Formula, Symmetry, System, measured, Method, Result
rock-salt CaTe, Fm-3m, at 1.5 GPa, -, rev-vdW-DF2, hole conductivity effective mass (directional harmonic mean) 0.307 mₑ
orthorhombic V2MoO8, "Pmmn, No. 59", -, -, HSE06 hybrid DFT, computed minimum vertical gap between the valence and conduction bands 2.66 eV
beta-Sn, "I4_1/amd, No. 141", "(001) biaxial strain, ε = +1.6%", -, PET-OMAD-S (machine-learned potential), lowest optical phonon frequency at Γ (imaginary shown as negative) 38.51 cm⁻¹
orthorhombic BaZnF4, "Cmc2_1, No. 36", -, -, r2SCAN+rVV10, calculated density 5.33 g/cm^3; decomposition energy (negative if stable) 6 meV atom⁻¹; E_coh 4.69 eV/atom
tetragonal HfH2, -, -, "formation enthalpy -142 kJ/mol, or -0.4906 eV/atom (H2 reaction calorimetry at 334 K)", rev-vdW-DF2, ΔEf -0.50 eV/atom
cubic Ba2BiGaO6, "Fm-3m, No. 225", -, -, HSE06 hybrid DFT, computed electronic band gap 0.31 eV
tetragonal ordered Na2.5Li0.5Bi, "P-4m2, No. 115", -, -, r2SCAN+rVV10, calculated density 4.38 g/cm^3; decomposition energy (negative if stable) 21 meV atom⁻¹; E_coh 2.05 eV/atom
monoclinic Cs2NaFe3O6, "C2, No. 5", -, -, r2SCAN meta-GGA, calculated density 4.56 g/cm^3; E_coh 4.55 eV/atom